First-principles data

CuPd3O4 in Pmna / r2SCAN+U, harmonic / ratio of the lowest phonon gap's upper edge to its lower (1 if there is no gap) by r2SCAN+U 1.15 / zero-point energy by r2SCAN+U 65.6 meV per atom / vibrational entropy at 298 K by r2SCAN+U 159.2 J/(mol K)
NiMn4O5 in I4/m, element: O / harmonic phonons (r2SCAN+U, with PBEsol+U's Born charges) / ratio of the lowest phonon gap's upper edge to its lower (1 if there is no gap) by r2SCAN+U 1 / zero-point energy by r2SCAN+U 51.6 meV per atom / vibrational entropy at 298 K by r2SCAN+U 222 J/(mol K) / harmonic heat capacity at 298 K by r2SCAN+U 212 J/(mol K) / mean frequency of O's phonons by r2SCAN+U 361 cm⁻¹ / mean force constant of O by r2SCAN+U 131 N/m
NiGe2F6 in Pa-3 / harmonic phonons (r2SCAN+U, with PBEsol+U's Born charges) / ratio of the lowest phonon gap's upper edge to its lower (1 if there is no gap) by r2SCAN+U 1.05 / zero-point energy by r2SCAN+U 47.3 meV per atom / vibrational entropy at 298 K by r2SCAN+U 250.2 J/(mol K) / harmonic heat capacity at 298 K by r2SCAN+U 192.6 J/(mol K)
calcite-type VBO3 in R-3c / harmonic phonons (r2SCAN+U, with PBEsol+U's Born charges) / ratio of the lowest phonon gap's upper edge to its lower (1 if there is no gap) by r2SCAN+U 1.19 / zero-point energy by r2SCAN+U 103.6 meV per atom / vibrational entropy at 298 K by r2SCAN+U 59.0 J/(mol K) / harmonic heat capacity at 298 K by r2SCAN+U 75.5 J/(mol K)
α-VSr2O4 / harmonic phonons (r2SCAN+U, with PBEsol+U's Born charges) / ratio of the lowest phonon gap's upper edge to its lower (1 if there is no gap) by r2SCAN+U 1 / zero-point energy by r2SCAN+U 56.0 meV per atom / vibrational entropy at 298 K by r2SCAN+U 157.5 J/(mol K) / harmonic heat capacity at 298 K by r2SCAN+U 142.8 J/(mol K); vs lab value: heat capacity = 158 J/(mol K) (280.4 K, quoted from the authors' unpublished work)
NiZnCu2O4 in P4_122 / harmonic phonons (r2SCAN+U, with PBEsol+U's Born charges) / ratio of the lowest phonon gap's upper edge to its lower (1 if there is no gap) by r2SCAN+U 1 / zero-point energy by r2SCAN+U 56.8 meV per atom / vibrational entropy at 298 K by r2SCAN+U 168.8 J/(mol K) / harmonic heat capacity at 298 K by r2SCAN+U 163.2 J/(mol K)
NiBa2TeO6 in Fm-3m / harmonic phonons (r2SCAN+U, with PBEsol+U's Born charges) / ratio of the lowest phonon gap's upper edge to its lower (1 if there is no gap) by r2SCAN+U 1.13 / zero-point energy by r2SCAN+U 56.7 meV per atom / vibrational entropy at 298 K by r2SCAN+U 228 J/(mol K) / harmonic heat capacity at 298 K by r2SCAN+U 203 J/(mol K)
VMn2O5 in C2/m / harmonic phonons (r2SCAN+U, with PBEsol+U's Born charges) / ratio of the lowest phonon gap's upper edge to its lower (1 if there is no gap) by r2SCAN+U 1.24 / zero-point energy by r2SCAN+U 68.9 meV per atom / vibrational entropy at 298 K by r2SCAN+U 159.2 J/(mol K) / harmonic heat capacity at 298 K by r2SCAN+U 150.4 J/(mol K)
Na3CuCO7P in P2_1/m / harmonic phonons (r2SCAN+U, with PBEsol+U's Born charges) / ratio of the lowest phonon gap's upper edge to its lower (1 if there is no gap) by r2SCAN+U 1.03 / zero-point energy by r2SCAN+U 84.4 meV per atom / vibrational entropy at 298 K by r2SCAN+U 256 J/(mol K) / harmonic heat capacity at 298 K by r2SCAN+U 226 J/(mol K)
Fe5O8 in P43212, element: Fe / r2SCAN+U, harmonic / ratio of the lowest phonon gap's upper edge to its lower (1 if there is no gap) by r2SCAN+U 1.05 / zero-point energy by r2SCAN+U 67.3 meV per atom / vibrational entropy at 298 K by r2SCAN+U 234 J/(mol K) / mean frequency of Fe's vibrations by r2SCAN+U 260 cm⁻¹ / mean force constant of Fe by r2SCAN+U 286 N/m / root-mean-square displacement of Fe along one axis at 0 K by r2SCAN+U 0.0393 Å
CrLi3F6 in P2_1/c / harmonic phonons (r2SCAN+U, with PBEsol+U's Born charges) / ratio of the lowest phonon gap's upper edge to its lower (1 if there is no gap) by r2SCAN+U 1 / zero-point energy by r2SCAN+U 58.9 meV per atom / vibrational entropy at 298 K by r2SCAN+U 199 J/(mol K) / harmonic heat capacity at 298 K by r2SCAN+U 202 J/(mol K)
K2Cu3Ge5O14 in P-1 / harmonic phonons (r2SCAN+U, with PBEsol+U's Born charges) / ratio of the lowest phonon gap's upper edge to its lower (1 if there is no gap) by r2SCAN+U 1.01 / zero-point energy by r2SCAN+U 69.2 meV per atom / vibrational entropy at 298 K by r2SCAN+U 499 J/(mol K) / harmonic heat capacity at 298 K by r2SCAN+U 446 J/(mol K)
MnBa2O3 in C2/c / harmonic phonons (r2SCAN+U, with PBEsol+U's Born charges) / ratio of the lowest phonon gap's upper edge to its lower (1 if there is no gap) by r2SCAN+U 1.12 / zero-point energy by r2SCAN+U 41.1 meV per atom / vibrational entropy at 298 K by r2SCAN+U 179.4 J/(mol K) / harmonic heat capacity at 298 K by r2SCAN+U 133.2 J/(mol K)
CuErO2 in P6_3/mmc / r2SCAN+U, harmonic / ratio of the lowest phonon gap's upper edge to its lower (1 if there is no gap) by r2SCAN+U 1.12 / zero-point energy by r2SCAN+U 55.1 meV per atom / vibrational entropy at 298 K by r2SCAN+U 103.2 J/(mol K)
Mn2CoKO6 in P-31m, element: K / harmonic phonons (r2SCAN+U, with PBEsol+U's Born charges) / ratio of the lowest phonon gap's upper edge to its lower (1 if there is no gap) by r2SCAN+U 1.06 / zero-point energy by r2SCAN+U 77.5 meV per atom / vibrational entropy at 298 K by r2SCAN+U 158 J/(mol K) / harmonic heat capacity at 298 K by r2SCAN+U 176 J/(mol K) / mean frequency of K's vibrations by r2SCAN+U 113 cm⁻¹ / mean force constant of K by r2SCAN+U 35 N/m
LaNiB3O7 in Cmme / harmonic phonons (r2SCAN+U, with PBEsol+U's Born charges) / ratio of the lowest phonon gap's upper edge to its lower (1 if there is no gap) by r2SCAN+U 1 / zero-point energy by r2SCAN+U 105.2 meV per atom / vibrational entropy at 298 K by r2SCAN+U 143 J/(mol K) / harmonic heat capacity at 298 K by r2SCAN+U 173 J/(mol K)
Ba7CaNb4V4O24 in Cm, element: Ca / harmonic phonons (r2SCAN+U, with PBEsol+U's Born charges) / ratio of the lowest phonon gap's upper edge to its lower (1 if there is no gap) by r2SCAN+U 1.09 / zero-point energy by r2SCAN+U 58.7 meV per atom / vibrational entropy at 298 K by r2SCAN+U 876 J/(mol K) / harmonic heat capacity at 298 K by r2SCAN+U 804 J/(mol K) / mean frequency of Ca's vibrations by r2SCAN+U 86 cm⁻¹ / mean force constant of Ca by r2SCAN+U 36 N/m
ErCu3FeTi3O12 in R-3, element: Er / harmonic phonons (r2SCAN+U, with PBEsol+U's Born charges) / ratio of the lowest phonon gap's upper edge to its lower (1 if there is no gap) by r2SCAN+U 1.1 / zero-point energy by r2SCAN+U 66.3 meV per atom / vibrational entropy at 298 K by r2SCAN+U 380 J/(mol K) / harmonic heat capacity at 298 K by r2SCAN+U 382 J/(mol K) / mean frequency of Er's vibrations by r2SCAN+U 76 cm⁻¹ / mean force constant of Er by r2SCAN+U 109 N/m
Cr2MnO8 in Pnnm / harmonic phonons (r2SCAN+U, with PBEsol+U's Born charges) / ratio of the lowest phonon gap's upper edge to its lower (1 if there is no gap) by r2SCAN+U 1.47 / zero-point energy by r2SCAN+U 81.9 meV per atom / vibrational entropy at 298 K by r2SCAN+U 192 J/(mol K) / harmonic heat capacity at 298 K by r2SCAN+U 190 J/(mol K)
Ni2FeF6 in P42/mnm / harmonic phonons (r2SCAN+U, with PBEsol+U's Born charges) / ratio of the lowest phonon gap's upper edge to its lower (1 if there is no gap) by r2SCAN+U 1 / zero-point energy by r2SCAN+U 52.3 meV per atom / vibrational entropy at 298 K by r2SCAN+U 202.5 J/(mol K) / harmonic heat capacity at 298 K by r2SCAN+U 189.9 J/(mol K)
NiCaO2 in Fd-3m / harmonic phonons (r2SCAN+U, with PBEsol+U's Born charges) / ratio of the lowest phonon gap's upper edge to its lower (1 if there is no gap) by r2SCAN+U 1 / zero-point energy by r2SCAN+U 58.4 meV per atom / vibrational entropy at 298 K by r2SCAN+U 77.2 J/(mol K) / harmonic heat capacity at 298 K by r2SCAN+U 81.6 J/(mol K)
GdFeO3-type MnBiO3 / harmonic phonons (r2SCAN+U, with PBEsol+U's Born charges) / ratio of the lowest phonon gap's upper edge to its lower (1 if there is no gap) by r2SCAN+U 1 / zero-point energy by r2SCAN+U 52.7 meV per atom / vibrational entropy at 298 K by r2SCAN+U 122.5 J/(mol K) / harmonic heat capacity at 298 K by r2SCAN+U 104.0 J/(mol K)
RhNiTeO6 in P4_2nm / r2SCAN+U, harmonic / ratio of the lowest phonon gap's upper edge to its lower (1 if there is no gap) by r2SCAN+U 1.22 / zero-point energy by r2SCAN+U 73.6 meV per atom / vibrational entropy at 298 K by r2SCAN+U 144.9 J/(mol K)
Pt3ZnO6 in Cmmm, element: Zn / r2SCAN+U, harmonic / ratio of the lowest phonon gap's upper edge to its lower (1 if there is no gap) by r2SCAN+U 1.03 / zero-point energy by r2SCAN+U 72.5 meV per atom / vibrational entropy at 298 K by r2SCAN+U 186 J/(mol K) / mean frequency of Zn's vibrations by r2SCAN+U 138 cm⁻¹ / mean force constant of Zn by r2SCAN+U 82 N/m / root-mean-square displacement of Zn along one axis at 0 K by r2SCAN+U 0.0457 Å